PtAg2I6 (P-31m)
functional: r²SCAN+rVV10
density of states effective mass for electrons: 4.6 m_e
NC (300 K): 2.5e+20 cm⁻³
energy of the next conduction band above the lowest one: 0.00 eV
effective mass (holes): 2.1 m_e
hole density-of-states effective mass: 7.0 m_e
effective density of states in the valence band at room temperature: 4.7e+20 cm⁻³

BaSeBr (Immm), on the lattice of BaSBr
functional: r²SCANh
calculated min. direct gap: 2.747 eV

GaSeF (C2/m)
functional: DFT (LDA)
remark: doubtful: it includes the strain energy of another functional's geometry
formation energy from the elements: -1.46 eV/atom

GaPdNiSrSi (P4/nmm), 1 + 1 superlattice
functional: DFT-r2SCAN
calculated electronic band gap: 0.00 eV

Al16Rh7Sc6 (Fm-3m)
functional: DFT-r2SCAN
Sc 3d partial density of states at the Fermi level per eV per Sc atom: 1.09
Rh 4d partial density of states at the Fermi level per eV per Rh atom: 0.33
Al 3p partial density of states at the Fermi level per eV per Al atom: 0.22

ZnSe (110) (F-43m) deposited on LaP (100) (Fm-3m)
functional: r²SCAN+rVV10
work of separation per unit area: 0.58 J/m^2
shortest film–substrate distance: 2.43 Å
interface dipole: 1.28 eV

BiGdO4 (C2/c), (021) slab, terminated by half a plane of O over O, half a plane of O and O
functional: DFT-r2SCAN
surface relaxation Δz of the outer O atoms (relative to the slab center, outward positive): -1.10 Å

Al5W2 (P4/mbm), (100) slab, 13.7 Å film
functional: HISS
remark: doubtful
electronic DOS in a window of about ±0.2 eV centered on the Fermi energy: 0.348 states/eV per atom

Co10FeMn3 (Pm)
functional: MEAM (force field)
atomic volume: 11.3 Å³/atom

In2MnF4 (I4/mmm)
functional: DFT-HSE06
size of the largest magnetic moment inside any manganese atomic sphere: 4.25 μB

gamma-InSe (R3m)
functional: r²SCAN+D3(BJ)
lowest optical phonon frequency at Γ (imaginary shown as negative): 40.50 cm⁻¹
orientation-averaged phonon thermal conductivity at room temperature: 8.787 W m⁻¹ K⁻¹
κL perpendicular to c at room temperature: 12.37 W m⁻¹ K⁻¹
c-axis lattice thermal conductivity at room temperature: 1.622 W m⁻¹ K⁻¹
mean κ_lat of the monoisotopic crystal at room temperature: 8.970 W m⁻¹ K⁻¹
expt.: thermal conductivity = 0.76 W/(m K) (γ, along c), thermal conductivity = 8.5 W/(m K) (γ, in the basal plane), thermal conductivity = 0.76 W/(m K) (along c, 295 K, time-domain thermoreflectance)

V2WMo (Fm-3m), at 1.5 GPa
functional: DFT-r2SCAN
remark: without LO-TO splitting
maximum zone-center phonon frequency (no LO-TO splitting): 296 cm⁻¹